Calculated properties

| crystal | space group | case | measured | method | remark | result |
|---|---|---|---|---|---|---|
| NbV14W | Cmmm | - | - | r2SCAN | - | V/N 13.9 Å^3/atom |
| FeSbO4 (010) | Cmmm | terminated by O over FeSbO2 | - | r²SCAN+U | - | on-site magnetic moment μ of the outermost Fe atoms 3.95 μB |
| Ca4N2HBr | R-3m | - | - | r2SCAN | - | bulk modulus K 58 GPa |
| Zr2Rh5As | Pbam | - | - | r2SCAN | - | E_form -0.88 eV/atom |
| Ni3Pt2Ga8 | Cmmm | - | - | r2SCAN | - | E_form -0.46 eV/atom |
| Na2Ir(OH)6 | P-1 | (111) surface, ending in 3 H over 3 O | - | r²SCAN+rVV10 | - | calculated surface gap 0.32 eV |
| ML ZrS2 supported on In(101) | - | - | - | r²SCAN+rVV10 | - | unrelaxed work of separation W_sep 0.575 J/m²; interface distance d 2.88 angstrom; WF of the contact 3.90 eV; change in E_vac after adding the 2D layer 1.33 eV |
| LiMgVO4 | Cmcm | - | - | r2SCAN | - | E_form -2.73 eV/atom |
| C15H18ClF2NO | C2 | - | - | r²SCAN+rVV10 | - | E_form -0.24 eV/atom |
| 1T-PdTe2(0001)/L12 VIr3(111) | - | - | - | r²SCAN+rVV10 | - | ideal work of separation 2.35 J/m²; shortest film–substrate distance 2.58 angstrom; work function difference (PdTe2 minus VIr3) -0.61 eV |
| Y3Ag4AsS8 | R-3m | - | - | r2SCAN | - | K/μ 4.15; longitudinal wave velocity 4.29 km/s; shear sound velocity 1.83 km/s; vm 2.07 km/s; θD 224 K; minimum lattice thermal conductivity κ_min 0.58 W/m·K |
| orthorhombic Y3TaO7(110) deposited on zircon-type GdVO4(100) | - | - | - | r²SCAN+rVV10 with HSE06 band edges | 4f levels left out | valence band discontinuity ΔEv (positive if higher in Y3TaO7) 0.626 eV; conduction band discontinuity ΔEc (positive if higher in Y3TaO7) 1.23 eV |
| MgYCuAs2 | P3m1 | - | - | r2SCAN | - | D_calc 5.279 g/cm3; ⟨dNN⟩ 2.601 angstrom; length of lattice vector a 4.154 angstrom; unit cell dimension c 6.874 angstrom; average distance d_avg from As to the 7 nearest atoms 2.728 angstrom |
| ordered BeGe0.5Si0.5P2 | I-4 | point defect V(Be)×, site 2a at 0 0 0, Be-rich | - | r2SCAN | - | E_f (unrelaxed) 3.86 eV; Δμ_tot 0.0 μB |
| SmCoC2 | Amm2 | - | - | r2SCAN | - | electron-phonon coupling parameter λep 0.25; proportion of the total e-ph coupling strength λ carried by the three lowest-lying branches 23 %; superconducting critical temperature Tc in the absence of 4f moments 0.00 K; superconducting transition temperature from an anisotropic calculation without 4f moments 0.00 K; Sommerfeld constant γ including the electron-phonon factor (1 + λ) 3.7 mJ/(K² mol of formula units); spin-summed density of states at the Fermi energy 0.32 per eV per atom |
| Y2CuGa3 | P3m1 | - | - | r2SCAN | - | ħω_ph at 50% of cumulative ρ(77 K) 14 meV |
| Tl2CaSe2 | R-3m | - | - | r²SCAN+rVV10 | - | D_calc 6.78 g/cm3; energy relative to competing phases 17 meV per atom; energy of cohesion 3.63 eV/atom |
| CaLa2O4 (100) | Pnma | terminated by half a plane of Ca over O, from the bulk band edges | - | r2SCAN | - | E_vac − E_VBM 4.16 eV |
| RaTe2 | I4/mcm | - | - | HSE06 | - | calculated smallest direct gap 1.91 eV; calculated band gap including spin-orbit coupling 1.17 eV; calculated min. direct gap (incl. SOC) 1.78 eV |
| Sr3Ga2O6 | I4/mmm | at 600 K | - | r2SCAN | - | third-order force as a percentage of the second-order force for classical thermal displacements 23; percentage share of four-phonon interactions in the scattering of heat-conducting phonons 13; coherences' conductivity κC as a percentage of total lattice thermal conductivity 23 |
| Zr8Fe3Pt | C222 | - | - | PBEsol | - | E_form -0.32 eV/atom |
| RbNi2Se3 | R-3m | - | - | r²SCAN shifted to the HSE06 gap | - | static index of refraction (electronic only) 3.31; high-frequency dielectric constant ε∞ 10.9; refractive index at 589 nm 3.71; double refraction at long wavelengths 1.120; optical anisotropy Δn (589 nm) 1.484; optical absorption edge at 1 μm⁻¹ (direct transitions only) 1.10 eV |
| NbZrGe2As2 | P4mm | - | - | MACE-MPA-0 (machine-learned potential) | - | V/N 17.8 Å^3/atom |
| SrZrAs2O8 | C2/m | Sb substituting for As, 1 in 6 | - | SCAN0 | - | calculated width of the largest electronic gap close to EF 6.347 eV; calculated energy separation between the highest filled and lowest empty states 6.347 eV |
| rock-salt MgO | - | F(O)–Ti(Mg) center | - | r2SCAN | - | lowest energy found at a separation of 3.64 Å relative to the nearest-neighbor pair (charge state +3) -0.52 eV; lowest energy found at a separation of 4.7 Å relative to the nearest-neighbor pair (charge state +3) -0.56 eV |
| RuI3 | R-3 | - | - | r²SCAN+rVV10 | - | V/N 32.6 Å^3/atom |
| Mg2PbSiSb4 | I-4 | - | - | TASK | - | orientationally averaged effective hole mass (harmonic average) 0.198 m₀ |
| SiSe2 | I4/mcm | point defect Se(Si), in the growth that favours it most | - | r²SCAN+rVV10 with HSE06 band edges | further charges may be stable | defect formation energy with EF halfway between the VBM and CBM 1.65 eV |
| Ge3P4 | Fd-3m | - | - | HISS | - | calculated Eg 0.00 eV |
| chalcopyrite CuInS2 | I-42d | at 3 GPa | CuInS2 (I-42d) at ambient pressure: volume = 21.04 Å³/atom (diffraction) | CHGNet 0.3.0+D3(BJ) (machine-learned potential) | - | V/N 20.0 Å^3/atom |
| Zr4MoGa3 | I4/mcm | - | - | r2SCAN | - | V/N 18.7 Å^3/atom |
| Cr2Pd8As | Immm | - | - | r2SCAN | - | DOS at EF 0.61 per eV per atom |